Simulation summary

r²SCAN+D3(BJ) predicts that C9H7N3OS (space group P-1) has a hole effective mass (harmonic mean over directions) of 4.168 m0.
r²SCAN+rVV10 predicts that Rb2Cu2MnTe4 (space group C2/m) has an absolute local spin moment on Mn including SOC of 3.98 μB and a net spin magnetisation including spin-orbit coupling of 3.81 μB per formula unit.
MACE-MPA-0 (machine-learned potential) gives L10 VRh an average volume per atom of 13.7 Å^3/atom. As measured, it has a volume of 13.58 Å³/atom (diffraction).
HSE gives Ba3UZrS6 (space group R-3c) a calculated min. direct gap of 0.80 eV.
r²SCAN + SOC predicts that C13H12F3NO2 (space group P2_1) has a spin-orbit-induced spin splitting in the valence band of 0.00 meV and a conduction-band spin splitting Δc of 0.00 meV.
r²SCAN gives MnAl2Se3S (space group P1) a magnitude of CQ(S) of 12.0 MHz and a highest nuclear quadrupole resonance frequency of sulfur of 6.36 MHz.
r²SCAN with HSE06 band edges predicts that antisite Li on the Rb sublattice in RbLiHfS$_3$ (space group Cmcm) has a zero-phonon line for electron capture in charge state +1 of 2.31 eV, a relaxation energy for electron capture in charge state +1 of 1.11 eV, a ⟨ħω⟩ (e⁻ capture, initial q = +1) of 25 meV, a lower bound on the HR factor for electron capture at charge +1 of 44.4, a classical electron capture barrier for charge state +1 of 0.32 eV and a free-to-bound emission peak (radiative electron capture, initial q = +1) of 1.20 eV.
r²SCAN+rVV10 predicts that I-42d CuInSe2(101) on I-42d CdSnP2(101), fit 2 (remark: this method missed its lab check) has a valence band step from the substrate to the film of 0.00 eV and a conduction band step from the substrate to the film of -0.82 eV.
r²SCAN gives YMgGa3 (space group Cmcm) an elastic stiffness constant C11 of 108 GPa, an elastic stiffness constant C12 of 36.8 GPa, an elastic stiffness constant C13 of 27.3 GPa, an elastic stiffness constant C22 of 155 GPa, an elastic stiffness constant C23 of 46.3 GPa and an elastic stiffness constant C33 of 159 GPa.
r²SCAN gives K2Na4Fe2O5 (space group P42/mnm) an average spin moment ms per Fe site including the moments it induces of 3.89 μB.
r²SCAN+U predicts that LaCrRuO6 (space group P-1) has an elastic stiffness constant C45 of 1.5 GPa, an elastic stiffness constant C46 of 23.3 GPa and an elastic stiffness constant C56 of -0.4 GPa.
r²SCAN with HSE06's shift gives amorphous Zr0.63Al0.37O1.81 (remark: a learned potential made the glass) a calculated band gap energy by the Tauc method of 5.350 eV and a refractive index at 633 nm of 2.020.
HSE gives LiO (space group C2/m) a calculated lowest direct bandgap of 5.153 eV. Measurements on LiO (P63/mmc) find an optical gap of 3.0 eV (powder, 295 K, UV/Vis diffuse reflectance).
PET-MAD-S 1.6 (machine-learned potential) gives Nb2Sn3Se10 (space group C2/m) (remark: doubtful: it includes the strain energy of another functional's geometry) a formation energy of -0.59 eV per atom.
HSE06 with r²SCAN's spin-orbit shift gives a ZrSe3/Cu2WS4 heterobilayer a calculated band gap Eg of the bottom layer of 2.48 eV and a calculated band gap Eg of the top layer of 1.22 eV.
vdW-DF-C09 gives HfNbMo (space group Imma) an electronic density of states near the Fermi level (within about 0.2 eV) of 1.011 states/eV per atom.
r²SCAN gives δ-Cr a formation energy of 0.35 eV per atom.
r²SCAN with HSE06 band edges gives interstitial Zn in Mg3ZnO4 (space group Pmmm) (remark: further charges may be stable) a no. of unpaired e⁻ (charge +2) of 0.00, a no. of unpaired e⁻ (charge +1) of 1 and a no. of unpaired e⁻ (charge 0) of 0.00.
r²SCAN + SOC predicts that Ag2PdCr2O6 (space group C2/m) has a magnetocrystalline anisotropy constant of 0.24 MJ/m³ and a magnetocrystalline anisotropy energy of 0.11 meV per magnetic atom.
r²SCAN gives Sr2Pb2EuCu3O8 (space group P4/mmm) an average volume per atom of 14.4 Å^3/atom.
HSE predicts that USb2O6 (space group C2/m) has a calculated min. direct gap of 2.63 eV.
HSE gives Mo2O5 (space group I-4) a magnetic moment per atom of 0.06 Bohr magnetons per atom.
r²SCAN+rVV10 gives Sn4PTe2Se (space group P2/m) an average volume per atom of 27.4 Å^3/atom.
r²SCAN gives Ba3Ca2Ge2N6 (space group C2/c) a ν of the strongest IR band of 647 cm⁻¹, an intensity of the strongest infrared line of 2361 km/mol, a total infrared absorption intensity of 13041 km/mol and a highest polar LO phonon frequency of 740 cm⁻¹.
r²SCAN+rVV10 predicts that amorphous indium gallium oxide (Ga/(In+Ga) = 0.21) (remark: a learned potential made the glass) has a high-frequency dielectric constant ε∞ of 4.37 and a static dielectric constant of 18.7.
r²SCAN predicts that the YTaN2(014) surface (space group Pnma) has a surface energy per unit area of 2.01 J/m2.
r²SCAN gives Al as a dilute alloying solute in La3Ni13B2 (space group P6/mmm) (remark: it replaces Ni; with a chemical potential of -0.13 eV for the replaced atom) a solution energy referenced to the solute's elemental chemical potential of -1.21 eV.
r²SCAN+U predicts that fergusonite LaNbO4 (space group C2/c) has a formation energy of -3.52 eV per atom.
r²SCAN+rVV10 predicts that Tl3OI (space group P63/mmc) has a mean Bader atomic volume of thallium of 28.8 Å^3, a mean Bader atomic volume of oxygen of 13.5 Å^3 and a mean Bader atomic volume of iodine of 42.9 Å^3.
r²SCAN+rVV10 with HSE06 band edges gives SiS2(010)/Sb2Se3(100) a valence band step from the substrate to the film of -1.50 eV and a conduction band step from the substrate to the film of 1.03 eV.
r²SCAN gives a self-trapped hole in orthorhombic Ba2SiO4 (space group Pnma) a polaron binding energy of 0.72 eV, a level energy relative to the VBM (E − E_VBM) of 1.95 eV, an energy cost of the lattice distortion of 1.23 eV and a hopping barrier of 0.09 eV.
r²SCAN predicts that Ta2ReBe2 (space group P4/mbm) has a Ta 5d orbital occupancy per atom of 3.8, a barycentre of the filled part of the Ta 5d band referenced to the Fermi energy of -2.32 eV, a Re 5d orbital occupancy per atom of 5.8 and a barycentre of the filled part of the Re 5d band referenced to the Fermi energy of -2.49 eV.